* InBP2 [R3m]: GGA-PBEsol lowest optical phonon at the zone centre (negative if imaginary) 81.13 cm⁻¹, mean linear thermal expansion coefficient at 300 K 5.025 10⁻⁶/K, thermal expansion coefficient across the c axis at 300 K 5.017 10⁻⁶/K, thermal expansion coefficient along the c axis at 300 K 5.042 10⁻⁶/K, mean Grüneisen parameter at 300 K 0.643, heat capacity at constant pressure at 300 K 82.20 J/(mol K)
* rhombohedral Sb [R-3m], at 2 GPa: GGA-PBEsol lowest optical phonon at the zone centre (negative if imaginary) 79.23 cm⁻¹, mean linear thermal expansion coefficient at 300 K 8.165 10⁻⁶/K, mean Grüneisen parameter at 300 K 0.943, heat capacity at constant pressure at 300 K 24.72 J/(mol K), entropy at 298.15 K 45.10 J/(mol K); vs experiment: Sb (R-3m) at ambient pressure: linear thermal expansion coefficient 10.9 10⁻⁶/K (293 K, selected literature value), Grüneisen parameter 0.86; Sb (metal, R-3m) at ambient pressure: standard entropy 45.69 J/(mol K) (298 K); Sb (rhombohedral, R-3m) at ambient pressure: heat capacity 25.4 J/(mol K)
* PtCd [P4/mmm]: GGA-PBEsol lowest optical phonon at the zone centre (negative if imaginary) 128.2 cm⁻¹, mean linear thermal expansion coefficient at 300 K 12.28 10⁻⁶/K, thermal expansion coefficient across the c axis at 300 K 12.57 10⁻⁶/K, thermal expansion coefficient along the c axis at 300 K 11.71 10⁻⁶/K, mean Grüneisen parameter at 300 K 2.576, heat capacity at constant pressure at 300 K 50.24 J/(mol K)
* TiCu2Ga [Fm-3m]: PET-OMAD-S (machine-learned potential) lowest optical phonon at the zone centre (negative if imaginary) 140.1 cm⁻¹, mean linear thermal expansion coefficient at 300 K 16.45 10⁻⁶/K, mean Grüneisen parameter at 300 K 2.184, heat capacity at constant pressure at 300 K 97.36 J/(mol K), entropy at 298.15 K 139.48 J/(mol K)
* hexagonal tantalum disilicide (TaSi2): PET-OMAD-S (machine-learned potential) lowest optical phonon at the zone centre (negative if imaginary) 116.5 cm⁻¹, mean linear thermal expansion coefficient at 300 K 7.670 10⁻⁶/K, mean Grüneisen parameter at 300 K 1.616, heat capacity at constant pressure at 300 K 66.33 J/(mol K), entropy at 298.15 K 71.79 J/(mol K); vs experiment: linear thermal expansion coefficient 8.9 10⁻⁶/K (293 to 1273 K), heat capacity 15.624 cal/(mol K) (298 K), standard entropy 75.27 J/(mol K) (298 K)
* magnesite (MgCO3) [R-3c]: GGA-PBEsol lowest optical phonon at the zone centre (negative if imaginary) 213.5 cm⁻¹, mean linear thermal expansion coefficient at 300 K 10.88 10⁻⁶/K, mean Grüneisen parameter at 300 K 1.322, heat capacity at constant pressure at 300 K 76.50 J/(mol K), entropy at 298.15 K 65.45 J/(mol K); vs experiment: linear thermal expansion coefficient 11 10⁻⁶/K (calcite type, mean, one-third of volume expansion), Grüneisen parameter 1.4 (magnesite, macroscopic thermodynamic value), heat capacity 18.055 cal/(mol K) (298 K), standard entropy 65.7 J/(mol K) (magnesite, 298.15 K)
* RuIr [P-6m2]: PET-OMAD-S (machine-learned potential) lowest optical phonon at the zone centre (negative if imaginary) 181.1 cm⁻¹, mean linear thermal expansion coefficient at 300 K 6.567 10⁻⁶/K, thermal expansion coefficient across the c axis at 300 K 5.473 10⁻⁶/K, thermal expansion coefficient along the c axis at 300 K 8.755 10⁻⁶/K, mean Grüneisen parameter at 300 K 2.442, heat capacity at constant pressure at 300 K 47.44 J/(mol K)
* Ca2Sb [I4/mmm]: GGA-PBEsol lowest optical phonon at the zone centre (negative if imaginary) 71.50 cm⁻¹, mean linear thermal expansion coefficient at 300 K 17.27 10⁻⁶/K, thermal expansion coefficient across the c axis at 300 K 19.66 10⁻⁶/K, thermal expansion coefficient along the c axis at 300 K 12.49 10⁻⁶/K, mean Grüneisen parameter at 300 K 1.451, heat capacity at constant pressure at 300 K 73.80 J/(mol K)
* scheelite-type barium molybdate(VI) (BaMoO4) [I41/a]: PET-OMAD-S (machine-learned potential) lowest optical phonon at the zone centre (negative if imaginary) 74.23 cm⁻¹, mean linear thermal expansion coefficient at 300 K 14.07 10⁻⁶/K, mean Grüneisen parameter at 300 K 1.271, heat capacity at constant pressure at 300 K 119.16 J/(mol K), entropy at 298.15 K 153.54 J/(mol K); vs experiment: linear thermal expansion coefficient 8.53 10⁻⁶/K (powder, 298 to 1273 K, high-temperature X-ray diffraction), heat capacity 114.7 J/(mol K) (298 K), standard entropy 149 J/(mol K) (tetragonal)
* cubic lutetium dihydride (LuH2): PET-OMAD-S (machine-learned potential) lowest optical phonon at the zone centre (negative if imaginary) 995.4 cm⁻¹, mean linear thermal expansion coefficient at 300 K 0.204 10⁻⁶/K, mean Grüneisen parameter at 300 K 0.040, heat capacity at constant pressure at 300 K 30.81 J/(mol K), entropy at 298.15 K 40.05 J/(mol K)
* B2NP [P3m1]: GGA-PBEsol lowest optical phonon at the zone centre (negative if imaginary) 265.8 cm⁻¹, mean linear thermal expansion coefficient at 300 K 4.215 10⁻⁶/K, thermal expansion coefficient across the c axis at 300 K 5.645 10⁻⁶/K, mean Grüneisen parameter at 300 K 1.114, heat capacity at constant pressure at 300 K 53.00 J/(mol K), entropy at 298.15 K 32.564 J/(mol K)
* Li2RhGa [F-43m]: PET-OMAD-S (machine-learned potential) lowest optical phonon at the zone centre (negative if imaginary) 183.4 cm⁻¹, mean linear thermal expansion coefficient at 300 K 14.50 10⁻⁶/K, mean Grüneisen parameter at 300 K 1.401, heat capacity at constant pressure at 300 K 87.88 J/(mol K), entropy at 298.15 K 103.64 J/(mol K)
* LiRuIn2 [Fm-3m]: PET-OMAD-S (machine-learned potential) lowest optical phonon at the zone centre (negative if imaginary) 145.6 cm⁻¹, mean linear thermal expansion coefficient at 300 K 12.94 10⁻⁶/K, mean Grüneisen parameter at 300 K 1.747, heat capacity at constant pressure at 300 K 94.36 J/(mol K), entropy at 298.15 K 135.28 J/(mol K)
* NiCu2Al [P2/m]: PET-OMAD-S (machine-learned potential) lowest optical phonon at the zone centre (negative if imaginary) 99.12 cm⁻¹, mean linear thermal expansion coefficient at 300 K 13.16 10⁻⁶/K, mean Grüneisen parameter at 300 K 1.812, heat capacity at constant pressure at 300 K 93.56 J/(mol K), entropy at 298.15 K 115.88 J/(mol K)
* BePd2 [I4/mmm]: GGA-PBEsol lowest optical phonon at the zone centre (negative if imaginary) 109.0 cm⁻¹, mean linear thermal expansion coefficient at 300 K 10.63 10⁻⁶/K, thermal expansion coefficient across the c axis at 300 K 11.23 10⁻⁶/K, thermal expansion coefficient along the c axis at 300 K 9.433 10⁻⁶/K, mean Grüneisen parameter at 300 K 2.034, heat capacity at constant pressure at 300 K 68.04 J/(mol K)
* KYSe2 [R-3m]: GGA-PBEsol lowest optical phonon at the zone centre (negative if imaginary) 101.2 cm⁻¹, mean linear thermal expansion coefficient at 300 K 16.45 10⁻⁶/K, thermal expansion coefficient across the c axis at 300 K 13.15 10⁻⁶/K, thermal expansion coefficient along the c axis at 300 K 23.06 10⁻⁶/K, mean Grüneisen parameter at 300 K 1.364, heat capacity at constant pressure at 300 K 98.32 J/(mol K)